r²SCAN+D3(BJ) run on rhombohedral Sn3H12GaN (R3m) finished: cell volume per atom = 15 Å3/atom
r2SCAN run on MoRuP (Pnma) finished: square root of the a-axis mean-square displacement of P at 298 K = 0.062 angstrom, root mean square displacement (RMSD) of P along the crystallographic b axis at 298 K = 0.060 angstrom, rms thermal displacement of P atoms parallel to c at 298 K = 0.059 angstrom
r2SCAN run on orthorhombic Ta16B15 (Cmcm) finished: mass per unit volume = 14.29 g cm⁻³, ΔE vs. competing phases = 4 meV atom⁻¹, energy of cohesion = 7.96 eV/atom, DOS at the Fermi level = 0.19 per eV per atom
r2SCAN run on trigonal La4Ag3Ga2 (P-3m1) finished: free-carrier plasma energy without interband screening = 2.65 eV, lowest bare plasma energy over all polarisations = 2.44 eV, lowest bulk plasmon energy = 11.35 eV, −ε′/ε″ (633 nm) = 0.40, solar absorptance αs (opaque) = 39 %, visible light transmittance of a 10 nm film = 27 %
HSE06 run on Cd3(TeO3)2Br2 (C2/m) finished: calculated band-gap energy = 3.8 eV
HISS run on orthorhombic Mg3HfTi2Ag6 (Cmmm), +2% uniaxial strain parallel to [100] finished: magnetization M = 0.3 μB per atom
SOGGA run on tetragonal InP (I4/m), P = 2 GPa (remark: doubtful) finished: electronic DOS in a window of about ±0.2 eV centered on the Fermi energy = 0.367 states/eV per atom
r2SCAN run on tetragonal Sr2Pd4AgSn3 (P-4m2) finished: formation energy = -0.7 eV/atom
r²SCAN+rVV10 run on tetragonal Cd2GeTe4 (I-4) finished: m*_DOS (electrons) = 0.18 mₑ, conduction band effective density of states Nc at 300 K = 1.9e+18 cm^-3, energy difference between the first and second conduction bands = 1.20 eV, valence-band hole effective mass = 0.47 mₑ, valence-band density-of-states effective mass = 1.2 mₑ, effective density of states in the valence band at 300 K = 3.2e+19 cm^-3
r²SCAN+rVV10 run on monoclinic BaAlSbSe4 (P21/m) finished: linear pressure coefficient of Eg = -40.8 meV/GPa, calculated volume deformation potential of the band gap aV = 0.81 eV, calculated direct-gap volume deformation potential aV = -0.48 eV, incompressibility K = 19.8 GPa
r²SCAN+rVV10 run on Mg(10-11)/TiRu(110) stack finished: work per unit area to separate the interface into two free surfaces = 2.64 J/m2, minimum distance across the interface d_min = 2.67 angstrom, contact potential = -0.751 eV
r2SCAN run on rhombohedral La2RuAl3 (R-3m) finished: mean atoms-in-molecules (AIM) charge on La = 1.13 e, mean atoms-in-molecules (AIM) charge on Ru = -1.76 e, mean atoms-in-molecules (AIM) charge on Al = -0.17 e
r²SCAN+rVV10 run on monoclinic C2H12FFeN6O8S2 (C2/c) finished: magnetization M = 0.0 μB per atom
r²SCAN+U run on cubic Cs3Co(NO2)6 (Fm-3) finished: convex hull distance ΔE_hull = 93 meV atom⁻¹, mass per unit volume = 3.45 g cm⁻³
HSE06+D3(BJ) run on trigonal AsP (P3m1) finished: calculated band-gap energy = 0.0 eV [measured: AsP (alloy, Cmce): band gap = 0.23 eV (FTIR absorption)]
r²SCAN with HSE06 band edges run on monoclinic Sr2P2S6 (P21/c), substitutional arsenic on the sulfur site, 4e site at (0.28, 0.69, 0.96), most favorable growth conditions for the defect finished: formation energy ΔEf with the Fermi level at the center of the bandgap = 1.37 eV
HSE06 run on trigonal CrAmTeO6 (P-31c) finished: largest magnitude of the magnetisation integrated over one Am-centred atomic sphere = 5.49 Bohr magnetons, largest magnitude of the magnetisation integrated over one Cr-centred atomic sphere = 2.45 Bohr magnetons
r2SCAN run on GeRuSe (Pmn21) (remark: signs depend on the cell's orientation) finished: purely electronic Pockels coefficient r33 = 2.93 pm/V, purely electronic Pockels coefficient r51 = 0.93 pm/V, purely electronic Pockels coefficient r13 = 1.24 pm/V, purely electronic Pockels coefficient r42 = -0.14 pm/V, purely electronic Pockels coefficient r23 = -0.15 pm/V
r2SCAN run on tetragonal ScTa4C4 (I4/m) finished: reflectivity (450 nm) = 52 %, reflectivity (550 nm) = 50 %, reflectivity (633 nm) = 51 %, reflectivity (650 nm) = 53 %
r2SCAN run on tetragonal SrPt2O4 (I41/a) finished: CIE L* = 40, a* value = 38, CIELAB yellow-blue coordinate b* = -2, CIE 1976 a,b chroma = 38
r2SCAN run on tetragonal MgNb3Ir4 (P4/mmm) finished: density of states at the Fermi level with spin-orbit coupling = 0.83 per eV per atom, atomization energy per atom with SOC = 6.33 eV/atom
rVV10 run on 2H-MoTe2 (P63/mmc) finished: cell volume per atom = 27 Å3/atom [measured: volume = 24.96 Å³/atom (diffraction)]
r2SCAN run on tetragonal PdPtSe2 (P42/mmc) finished: cell volume per atom = 22 Å3/atom
vdW-DF2 run on rhombohedral KNbO3 finished: formation energy = -2.9 eV/atom [measured: KNbO3 (orthorhombic perovskite, Amm2): formation enthalpy = -1336 kJ/mol (powder, 298 K, oxide melt solution calorimetry with thermochemical cycle)]